Computed values

## barium strontium tin oxide (Ba₃SrSn₂O₆) (P3̄m1)
r2SCAN meta-GGA results
average volume per atom: 20.1 Å³ per atom

## Sn3Zn2Te5 (R-3m), at 2 GPa
DFT (PBEsol) results
average volume per atom: 26.5 Å³ per atom

## Er2V2O7 (Fd-3m)
r2SCAN meta-GGA results
average volume per atom: 11.1 Å³ per atom

## Ag3ZrTeI5 (Cm)
r2SCAN+rVV10 results
average volume per atom: 34.5 Å³ per atom

## Nb₈Cu intermetallic (I4/mmm)
PET-OMat-S (machine-learned potential) results
average volume per atom: 17.7 Å³ per atom

## K4CdCl6 (R-3c), -3% biaxial strain in the (0001) plane
r2SCAN meta-GGA results
average volume per atom: 27.5 Å³ per atom
lab value: unstrained K4CdCl6 (R-3c): volume 28.41 Å³/atom (diffraction)

## B20 ruthenium monosilicide, -0.5% uniaxial deformation along [110]
PET-MAD-S 1.6 (machine-learned potential) results
average volume per atom: 13.1 Å³ per atom

## NaSbW₂O₈ (I4̄)
r2SCAN0 results
average volume per atom: 12.6 Å³ per atom

## hafnium zinc oxide (Hf₃ZnO) (Cmcm)
r2SCAN meta-GGA results
average volume per atom: 16.2 Å³ per atom

## Fe₂NiRh intermetallic (I4/mmm)
r2SCAN meta-GGA results
average volume per atom: 12.5 Å³ per atom

## TiW3 (Immm)
r2SCAN meta-GGA results
average volume per atom: 15.8 Å³ per atom

## tetragonal rutile vanadium(IV) oxide
HSEsol results
average volume per atom: 9.5 Å³ per atom
lab value: volume 9.77 Å³/atom (diffraction)

## Ta₄Nb₃ intermetallic (P6/mmm), (0001) in-plane biaxial strain of -3.6%
HSE06 hybrid DFT results
average volume per atom: 17.6 Å³ per atom

## BaCaPdAl intermetallic (R3m)
r2SCAN+rVV10 results
average volume per atom: 33.2 Å³ per atom

## zirconium ruthenium silicide (Zr₂Ru₃Si₄) (C2/c)
r2SCAN meta-GGA results
average volume per atom: 14.8 Å³ per atom

## vanadium molybdenum sulfide (VMo₂S₄) (C2/m)
r2SCAN meta-GGA results
average volume per atom: 16.5 Å³ per atom
lab value: volume 16.03 Å³/atom (diffraction)

## MgPtZn₄ intermetallic (P6/mmm)
r2SCAN meta-GGA results
average volume per atom: 14.6 Å³ per atom

## CsRbBe2As2 (Cm)
r2SCAN+rVV10 results
average volume per atom: 27.4 Å³ per atom

## ordered Hg₀.₅Zn₀.₅Cl (I4/mcm)
r2SCAN+rVV10 results
average volume per atom: 30.8 Å³ per atom

## HoPdSn intermetallic (Pnma)
r2SCAN meta-GGA results
average volume per atom: 21.7 Å³ per atom
lab value: volume 21.37 Å³/atom (diffraction)

## molybdenum niobium oxide (MoNbO₄) (P4̄2₁m)
CHGNet 0.3.0 (machine-learned potential) results
remark: doubtful: it relaxed to a cell whose proportions differ from the given one's by over 8%
average volume per atom: 12.5 Å³ per atom

## C₄N₅S₃ (P1̄)
r2SCAN+D4 results
average volume per atom: 13.6 Å³ per atom
lab value: volume 14.26 Å³/atom (293 K, diffraction)

## SrPd₂Pt₂Ag intermetallic (Imm2)
HSEsol results
average volume per atom: 17.9 Å³ per atom

## PbTlGeCl₅ (C2/c)
r2SCAN+rVV10 results
average volume per atom: 31.0 Å³ per atom